Computed values

Q: What does hybrid DFT (HSE06) give for AgCuInF6 (space group C2/c)?
A: The calculated band gap is 3.37 eV.

Task: estimate the hybrid DFT (HSE06) result for Cr6AgSe8 (space group R-3).
Answer: calculated band gap 0.00 eV

Task: estimate the BEEF-vdW result for Ta4VCo5 (space group P4/mmm).
Answer: density of states within about 0.2 eV of the Fermi level 1.105 states/eV per atom

Q: What does DFT (r2SCAN) give for Ba2IrSi (space group P-3m1)?
A: The volume is 30.9 Å³/atom.

Q: What does DFT (r2SCAN) give for SrMgInGe2 (space group I-4m2)?
A: The colour CIELAB (L*) is 77, the colour CIELAB (a*) is 0.00, the colour CIELAB (b*) is -4 and the colour CIELAB (C*) is 4.

Task: estimate the r²SCAN+U result for monoclinic bismuth chromite.
Answer: largest spin moment within a sphere 2.42 μB and best other order less best altermagnet -13 meV per magnetic atom
Experimentally, it has an ordered moment of 2.55 μB (for Cr, by neutron diffraction).

Task: estimate the DFT (r2SCAN) result for YZr3 (space group Pmmn).
Answer: bulk modulus 77 GPa

Task: estimate the DFT (r2SCAN) result for Pd8Ge2S (space group C2/m).
Answer: formation energy -0.36 eV/atom

Q: What does DFT (r2SCAN) give for Zr3Ti3GaSb2 (space group P-62m)?
A: The elastic constant (C11) is 217 GPa, the elastic constant (C12) is 79.6 GPa, the elastic constant (C13) is 84.5 GPa, the elastic constant (C33) is 179 GPa and the elastic constant (C44) is 83.3 GPa.

Task: estimate the DFT (LDA) result for CuGaF4 (space group P-43m) (at p = 4 GPa).
Answer: volume 13.2 Å³/atom

Q: What does r²SCAN+rVV10 give for BiGeTe3 (space group P21/m)?
A: The permittivity at 633 nm (ε1) is 31 and the permittivity at 633 nm (ε2) is 19.

Q: What does DFT (r2SCAN) give for SrPtAu11 (space group C2/m)?
A: The interband ε2 (0.5 eV) is 48, the interband ε2 (0.75 eV) is 42, the interband ε2 (1 eV) is 37, the interband ε2 (1.25 eV) is 31, the interband ε2 (1.5 eV) is 21 and the interband ε2 (2 eV) is 14.

Q: What does HSE06+D3 give for Sc2VTe5 (space group C2/m) (remark: the magnetic order is undecided)?
A: The largest atomic moment is 2.09 μB, the magnetisation is 0.10 T and the lead of parallel spins over the best other order is 12 meV per magnetic atom.

Q: What does hybrid DFT (HSE06) give for TiSi2-type RuAl2 ((001) biaxial strain, ε = +1%)?
A: The calculated smallest direct gap is 1.706 eV, the energy relative to the unstrained cell is 3.148 meV/atom and the mean in-plane stress, positive in tension is 3.620 GPa.

Task: estimate the DFT (r2SCAN) result for W2O3(PO4)2 (space group Pnma) (remark: without LO-TO splitting).
Answer: highest zone-center phonon 1254 cm-1

Q: What does DFT (PBEsol) give for W2NiP3 (space group C2/m)?
A: The density of states within about 0.4 eV of the Fermi level is 0.431 states/eV per atom.

Q: What does HSE06 with spin–orbit coupling give for In0.0625Ga0.9375P/GaAs0.3125P0.6875 on GaAs(001)?
A: The electron barrier from the first layer into the second is 0.103 eV, the hole barrier from the first layer into the second is -0.115 eV, the calculated first layer's gap is 1.669 eV and the calculated second layer's gap is 1.656 eV.

Q: What does DFT (r2SCAN) give for RbNa5Be8O11 (space group P-1)?
A: The calculated band gap is 4.50 eV.

Task: estimate the DFT (r2SCAN) result for CaGeN2 (space group Pna21).
Answer: electronic permittivity 5.06, lowest optical vibration at Γ 115 cm⁻¹ and highest vibration at Γ, with the longitudinal shift 824 cm⁻¹

Task: estimate the r²SCAN with HSE06 band edges result for Sb at the Ge position (Sb_Ge) in copper cadmium germanium selenide (space group Pmn21) (at the defect's most favorable μ limit).
Answer: formation energy with Fermi level at valence band top (charge +1) 0.56 eV, formation energy with Fermi level at valence band top (charge 0) 1.20 eV and formation energy with Fermi level at valence band top (charge -1) 2.24 eV

Task: estimate the DFT (r2SCAN) result for Y2MnS4 (space group Fd-3m) (T = 600 K).
Answer: frequency below which heat is carried (50%) 34 cm-1 and frequency below which heat is carried (90%) 99 cm-1

Task: estimate the DFT (r2SCAN) result for AcWN3 (space group R3c).
Answer: energy above hull 0.0 meV/atom, cohesive energy 6.37 eV/atom, density 11.07 g/cm³ and formation energy with spin-orbit coupling -1.185 eV/atom

Q: What does HSEsol give for Mg7Sn (space group Fm-3m)?
A: The calculated band gap is 0.00 eV.

Task: estimate the DFT (r2SCAN) result for Nb3Ru4Cu (space group I4/mmm).
Answer: mean Bader charge (Nb) 1.26 e, mean Bader charge (Ru) -0.93 e and mean Bader charge (Cu) -0.06 e